According to DFT-r2SCAN, 4H-barium ruthenate (BaRuO3) has a lattice vibrational entropy at 50 K of 11.5 J/(mol K), a lattice vibrational entropy at 100 K of 35.5 J/(mol K), a lattice vibrational entropy at 200 K of 82.5 J/(mol K), a lattice vibrational entropy at 298 K of 120.5 J/(mol K), a lattice vibrational entropy at 600 K of 198.5 J/(mol K) and a lattice vibrational entropy at 1000 K of 260.0 J/(mol K).
According to DFT-r2SCAN, Na3La9O3(BO3)8 (space group P-62m, #189) has a lattice vibrational entropy at 50 K of 61 J/(mol K), a lattice vibrational entropy at 100 K of 249 J/(mol K), a lattice vibrational entropy at 200 K of 630 J/(mol K), a lattice vibrational entropy at 298 K of 931 J/(mol K), a lattice vibrational entropy at 600 K of 1584 J/(mol K) and a lattice vibrational entropy at 1000 K of 2134 J/(mol K).
At the r2SCAN+U level, BaVF6 (space group P-1) shows a lattice vibrational entropy at 50 K of 24.8 J/(mol K), a lattice vibrational entropy at 100 K of 73.6 J/(mol K), a lattice vibrational entropy at 200 K of 156.8 J/(mol K), a lattice vibrational entropy at 298 K of 219.2 J/(mol K), a lattice vibrational entropy at 600 K of 345.6 J/(mol K) and a lattice vibrational entropy at 1000 K of 444.8 J/(mol K).
At the DFT-r2SCAN level, Rh2(SeO3)3 (space group P63/m, #176) shows a lattice vibrational entropy at 50 K of 21 J/(mol K), a lattice vibrational entropy at 100 K of 71 J/(mol K), a lattice vibrational entropy at 200 K of 179 J/(mol K), a lattice vibrational entropy at 298 K of 273 J/(mol K), a lattice vibrational entropy at 600 K of 477 J/(mol K) and a lattice vibrational entropy at 1000 K of 645 J/(mol K).
At the DFT-r2SCAN level, Na3WO4Cl (space group P4/nmm, #129) shows a lattice vibrational entropy at 50 K of 23.4 J/(mol K), a lattice vibrational entropy at 100 K of 76.5 J/(mol K), a lattice vibrational entropy at 200 K of 171.9 J/(mol K), a lattice vibrational entropy at 298 K of 241.2 J/(mol K), a lattice vibrational entropy at 600 K of 380.7 J/(mol K) and a lattice vibrational entropy at 1000 K of 490.5 J/(mol K).
According to DFT-r2SCAN, Ag2CdSiTeS3 (space group Cm, #8) has a lattice vibrational entropy at 50 K of 62.4 J/(mol K), a lattice vibrational entropy at 100 K of 131.2 J/(mol K), a lattice vibrational entropy at 200 K of 232.8 J/(mol K), a lattice vibrational entropy at 298 K of 302.4 J/(mol K), a lattice vibrational entropy at 600 K of 435.2 J/(mol K) and a lattice vibrational entropy at 1000 K of 536.0 J/(mol K).
According to r2SCAN+rVV10, GaSiPS (space group P3m1, #156) has a lattice vibrational entropy at 50 K of 8.0 J/(mol K), a lattice vibrational entropy at 100 K of 27.2 J/(mol K), a lattice vibrational entropy at 200 K of 66.0 J/(mol K), a lattice vibrational entropy at 298 K of 97.2 J/(mol K), a lattice vibrational entropy at 600 K of 160.8 J/(mol K) and a lattice vibrational entropy at 1000 K of 210.4 J/(mol K).
At the r2SCAN+rVV10 level, Zn3MnTe4 (space group P-43m, #215) shows a lattice vibrational entropy at 50 K of 56.0 J/(mol K), a lattice vibrational entropy at 100 K of 136.8 J/(mol K), a lattice vibrational entropy at 200 K of 253.6 J/(mol K), a lattice vibrational entropy at 298 K of 328.8 J/(mol K), a lattice vibrational entropy at 600 K of 465.6 J/(mol K) and a lattice vibrational entropy at 1000 K of 567.2 J/(mol K).
At the DFT-r2SCAN level, Hg3AsS4Br (space group P63mc, #186) shows a lattice vibrational entropy at 50 K of 91.8 J/(mol K), a lattice vibrational entropy at 100 K of 177.3 J/(mol K), a lattice vibrational entropy at 200 K of 297.9 J/(mol K), a lattice vibrational entropy at 298 K of 378.9 J/(mol K), a lattice vibrational entropy at 600 K of 530.1 J/(mol K) and a lattice vibrational entropy at 1000 K of 643.5 J/(mol K).
At the r2SCAN+rVV10 level, CuAlP2S6 (space group R3) shows a lattice vibrational entropy at 50 K of 22 J/(mol K), a lattice vibrational entropy at 100 K of 72 J/(mol K), a lattice vibrational entropy at 200 K of 170 J/(mol K), a lattice vibrational entropy at 298 K of 248 J/(mol K), a lattice vibrational entropy at 600 K of 406 J/(mol K) and a lattice vibrational entropy at 1000 K of 529 J/(mol K).
In the lab, Au2S (Pn-3m) shows a standard entropy of 128 J/(mol K) (298.15 K, temperature dependence of solid-state galvanic cell EMF). At the DFT-r2SCAN level, gold(I) sulfide (Au2S) (space group Pn-3m, #224) shows a lattice vibrational entropy at 50 K of 40.2 J/(mol K), a lattice vibrational entropy at 100 K of 70.2 J/(mol K), a lattice vibrational entropy at 200 K of 108.6 J/(mol K), a lattice vibrational entropy at 298 K of 134.7 J/(mol K), a lattice vibrational entropy at 600 K of 184.5 J/(mol K) and a lattice vibrational entropy at 1000 K of 222.3 J/(mol K).
Experiment gives Al2O3 (R-3c) a standard entropy of 50.99 J/(mol K) (α (corundum), 298 K). At the DFT-r2SCAN level, alpha-Al2O3 (space group R-3c) shows a lattice vibrational entropy at 50 K of 0.5 J/(mol K), a lattice vibrational entropy at 100 K of 4.5 J/(mol K), a lattice vibrational entropy at 200 K of 25.0 J/(mol K), a lattice vibrational entropy at 298 K of 51.0 J/(mol K), a lattice vibrational entropy at 600 K of 118.0 J/(mol K) and a lattice vibrational entropy at 1000 K of 177.0 J/(mol K).
In the lab, BaCO3 (orthorhombic, Pnma) shows a standard entropy of 112 J/(mol K). At the DFT-r2SCAN level, barium carbonate (BaCO3) (space group C2/c, #15) shows a lattice vibrational entropy at 50 K of 14.5 J/(mol K), a lattice vibrational entropy at 100 K of 42.5 J/(mol K), a lattice vibrational entropy at 200 K of 85.5 J/(mol K), a lattice vibrational entropy at 298 K of 116.5 J/(mol K), a lattice vibrational entropy at 600 K of 182.0 J/(mol K) and a lattice vibrational entropy at 1000 K of 239.0 J/(mol K).
At the r2SCAN+rVV10 level, Ba2CdS3 (space group Pnma, #62) shows a lattice vibrational entropy at 50 K of 31.2 J/(mol K), a lattice vibrational entropy at 100 K of 86.4 J/(mol K), a lattice vibrational entropy at 200 K of 169.8 J/(mol K), a lattice vibrational entropy at 298 K of 225.0 J/(mol K), a lattice vibrational entropy at 600 K of 326.4 J/(mol K) and a lattice vibrational entropy at 1000 K of 402.6 J/(mol K).
At the r2SCAN+rVV10 level, MgAl2Te3Se (space group P1, #1) shows a lattice vibrational entropy at 50 K of 41.3 J/(mol K), a lattice vibrational entropy at 100 K of 99.4 J/(mol K), a lattice vibrational entropy at 200 K of 188.3 J/(mol K), a lattice vibrational entropy at 298 K of 250.6 J/(mol K), a lattice vibrational entropy at 600 K of 366.8 J/(mol K) and a lattice vibrational entropy at 1000 K of 455.0 J/(mol K).
According to r2SCAN+U+rVV10, Co3MnO8 (space group R-3m) has a lattice vibrational entropy at 50 K of 7 J/(mol K), a lattice vibrational entropy at 100 K of 28 J/(mol K), a lattice vibrational entropy at 200 K of 89 J/(mol K), a lattice vibrational entropy at 298 K of 157 J/(mol K), a lattice vibrational entropy at 600 K of 326 J/(mol K) and a lattice vibrational entropy at 1000 K of 469 J/(mol K).
According to DFT-r2SCAN, KIn(CO3)2 (space group R-3, #148) has a lattice vibrational entropy at 50 K of 17 J/(mol K), a lattice vibrational entropy at 100 K of 57 J/(mol K), a lattice vibrational entropy at 200 K of 132 J/(mol K), a lattice vibrational entropy at 298 K of 190 J/(mol K), a lattice vibrational entropy at 600 K of 318 J/(mol K) and a lattice vibrational entropy at 1000 K of 430 J/(mol K).
When ZnSeO3 (phase not stated) is measured, the standard entropy is 23.5 cal/(mol K) (298 K). According to DFT-r2SCAN, zinc selenite (ZnSeO3) (space group Pbca, #61) has a lattice vibrational entropy at 50 K of 10.0 J/(mol K), a lattice vibrational entropy at 100 K of 32.5 J/(mol K), a lattice vibrational entropy at 200 K of 76.0 J/(mol K), a lattice vibrational entropy at 298 K of 110.5 J/(mol K), a lattice vibrational entropy at 600 K of 185.5 J/(mol K) and a lattice vibrational entropy at 1000 K of 246.0 J/(mol K).
At the DFT-r2SCAN level, LaAu (space group Pnma, #62) shows a lattice vibrational entropy at 50 K of 22.4 J/(mol K), a lattice vibrational entropy at 100 K of 50.0 J/(mol K), a lattice vibrational entropy at 200 K of 82.4 J/(mol K), a lattice vibrational entropy at 298 K of 102.0 J/(mol K), a lattice vibrational entropy at 600 K of 136.6 J/(mol K) and a lattice vibrational entropy at 1000 K of 162.0 J/(mol K).
At the DFT-r2SCAN level, KUO3I (space group P21/m, #11) shows a lattice vibrational entropy at 50 K of 36.0 J/(mol K), a lattice vibrational entropy at 100 K of 82.2 J/(mol K), a lattice vibrational entropy at 200 K of 151.2 J/(mol K), a lattice vibrational entropy at 298 K of 199.2 J/(mol K), a lattice vibrational entropy at 600 K of 294.0 J/(mol K) and a lattice vibrational entropy at 1000 K of 368.4 J/(mol K).
According to DFT-r2SCAN, scandium(III) selenide (Sc2Se3) (space group R-3, #148) has a lattice vibrational entropy at 50 K of 16.0 J/(mol K), a lattice vibrational entropy at 100 K of 56.5 J/(mol K), a lattice vibrational entropy at 200 K of 124.0 J/(mol K), a lattice vibrational entropy at 298 K of 169.5 J/(mol K), a lattice vibrational entropy at 600 K of 254.0 J/(mol K) and a lattice vibrational entropy at 1000 K of 317.0 J/(mol K).
According to r2SCAN+rVV10, smirnite (Bi2O2(TeO3)) has a lattice vibrational entropy at 50 K of 32.0 J/(mol K), a lattice vibrational entropy at 100 K of 83.2 J/(mol K), a lattice vibrational entropy at 200 K of 165.6 J/(mol K), a lattice vibrational entropy at 298 K of 227.2 J/(mol K), a lattice vibrational entropy at 600 K of 352.0 J/(mol K) and a lattice vibrational entropy at 1000 K of 450.4 J/(mol K).
According to r2SCAN+rVV10, ZnInGeAs3 (space group Cm, #8) has a lattice vibrational entropy at 50 K of 29.4 J/(mol K), a lattice vibrational entropy at 100 K of 77.4 J/(mol K), a lattice vibrational entropy at 200 K of 157.2 J/(mol K), a lattice vibrational entropy at 298 K of 211.2 J/(mol K), a lattice vibrational entropy at 600 K of 312.6 J/(mol K) and a lattice vibrational entropy at 1000 K of 388.2 J/(mol K).
According to DFT-r2SCAN, Zn2Si2AsP3 (space group C2) has a lattice vibrational entropy at 50 K of 15.2 J/(mol K), a lattice vibrational entropy at 100 K of 53.6 J/(mol K), a lattice vibrational entropy at 200 K of 132.8 J/(mol K), a lattice vibrational entropy at 298 K of 196.0 J/(mol K), a lattice vibrational entropy at 600 K of 323.2 J/(mol K) and a lattice vibrational entropy at 1000 K of 422.4 J/(mol K).